{"compound": "ZrSeHI", "system": "two-dimensional structure, bilayer, one layer rotated by 180°, Se directly above H", "method": "HSE06+D3", "computed smallest direct gap [eV]": 1.003, "binding energy of the two layers [J/m²]": 0.237}
{"compound": "CsRbK2Au2Sb2", "space_group": "Pm, no. 6", "system": "biaxial ε∥ = -0.5%, (001) plane", "method": "AM05", "computed smallest direct gap [eV]": 1.056}
{"compound": "In4Ga3P7", "space_group": "R3m", "system": "on the lattice of In4Ga3As7", "method": "DFT (PBEsol)", "remark": "doubtful: the gap is so narrow that the bands may be crossed or inverted", "computed smallest direct gap [eV]": 0.092}
{"compound": "B5SbAs4", "space_group": "R3m, no. 160", "system": "(11-20) facet, 6.9 Å slab", "method": "HSE06 hybrid DFT", "computed smallest direct gap [eV]": 1.514}
{"compound": "Pt2P3N", "space_group": "P21", "system": "-3% uniaxial strain along [010]", "method": "LAK", "computed smallest direct gap [eV]": 1.103}
{"compound": "Ge3PO4F3", "space_group": "P1", "method": "DSH", "computed smallest direct gap [eV]": 7.347}
{"compound": "CuAu-ordered copper indium sulfide", "space_group": "P-4m2, no. 115", "method": "HSE06 hybrid DFT", "computed smallest direct gap [eV]": 1.165, "measured": "CuInS2 (I-42d): band gap 1.53 eV (bulk)"}
{"compound": "Fr2Se", "space_group": "Fm-3m, no. 225", "system": "(110) facet, 8.9 Å slab", "method": "HSE06 hybrid DFT", "computed smallest direct gap [eV]": 1.857}
{"compound": "CsZnCdBO3Cl2", "space_group": "R3, no. 146", "system": "pressure: 0.5 GPa", "method": "HSE06 hybrid DFT", "computed smallest direct gap [eV]": 5.397}
{"compound": "RbPtO6Cl", "space_group": "P312, no. 149", "system": "uniaxial [0001] strain of +1%, laterally clamped", "method": "HSE06 hybrid DFT", "computed smallest direct gap [eV]": 3.418}
{"compound": "C38H52N2O2", "space_group": "P-1, no. 2", "method": "SCC-DFTB+LJ (tight binding)", "computed smallest direct gap [eV]": 2.654}
{"compound": "Mg3CdSTe3", "space_group": "R3m, no. 160", "method": "AM05", "computed smallest direct gap [eV]": 1.634}
{"compound": "Ba2TlPCl2", "space_group": "P-6m2, no. 187", "method": "rev-vdW-DF2", "computed smallest direct gap [eV]": 0.495}
{"compound": "thortveitite-type indium disilicate", "system": "uniaxial [001] strain of +2%, laterally clamped", "method": "r2SCAN+D3(BJ)", "computed smallest direct gap [eV]": 3.556}
{"compound": "LaY3Pd4O10", "space_group": "Pm, no. 6", "system": "biaxial ε∥ = -1.2%, (001) plane", "method": "HSE06 hybrid DFT", "computed smallest direct gap [eV]": 3.103}
{"compound": "GeSi7", "space_group": "R-3m, no. 166", "method": "HSE06 hybrid DFT", "computed smallest direct gap [eV]": 1.794}
{"compound": "In2Al3PAs4", "space_group": "Imm2", "system": "+2% biaxial strain in the (001) plane", "method": "GW (G₀W₀@HSE06)", "computed smallest direct gap [eV]": 1.974}
{"compound": "Ca2VAsO7", "space_group": "Cm, no. 8", "system": "uniaxial [100] strain of +1%, laterally clamped", "method": "r2SCAN meta-GGA", "computed smallest direct gap [eV]": 4.087}
{"compound": "Ga2AlBP4", "space_group": "R3m, no. 160", "system": "biaxial ε∥ = -0.75%, (11-20) plane", "method": "r2SCAN meta-GGA", "computed smallest direct gap [eV]": 1.086}
{"compound": "Ag2CdHfSSe3", "space_group": "Amm2, no. 38", "method": "r2SCAN meta-GGA", "computed smallest direct gap [eV]": 1.385}
{"compound": "Sr2CaO3", "space_group": "P-3m1, no. 164", "system": "biaxially strained by +1% in the (0001) plane, cell otherwise fixed", "method": "GW (G₀W₀@HSE06)", "computed smallest direct gap [eV]": 5.968}
{"compound": "ZrTiGe2O8", "space_group": "Immm, no. 71", "method": "HSE06 hybrid DFT", "computed smallest direct gap [eV]": 3.067}
{"compound": "CuAu-type copper indium telluride", "method": "HSE06 hybrid DFT", "computed smallest direct gap [eV]": 0.813, "measured": "CuInTe2 (I-42d): band gap 1.0 eV"}
{"compound": "Na2TeSOF4", "space_group": "Cm, no. 8", "method": "DD-RSH-CAM+SOC", "computed smallest direct gap [eV]": 5.976}